HfCsO2F (P4/mmm) by HSEsol → theoretical energy gap 4.23 eV
tetragonal MgHCl (#129) by HSE → theoretical energy gap 3.05 eV
tetragonal AlInP<sub>2</sub> (#115) by B3PW91 → theoretical energy gap 2.80 eV [experiment: Al0.5In0.5P (alloy, F-43m): smallest direct gap 2.69 eV (film, 5 K)]
trigonal ZrGeC<sub>2</sub> (#156) by HSE → theoretical energy gap 2.00 eV
tetragonal Sr<sub>2</sub>HgWO<sub>6</sub> (#87) by r2SCAN+rVV10 → theoretical energy gap 2.27 eV
tetragonal SrTiN<sub>2</sub> (#129), at 10 GPa by GGA-PBEsol → theoretical energy gap 0.60 eV [experiment: SrTiN2 (P4/nmm) at ambient pressure: band gap 1.63 eV (polycrystal, optical absorption edge)]
triclinic Rb<sub>2</sub>Cu<sub>3</sub>ScF<sub>12</sub> (#1) by r²SCAN → theoretical energy gap 0.00 eV
Ga3PAs2 (Pmn21) by r2SCAN+D3(BJ) → theoretical energy gap 1.42 eV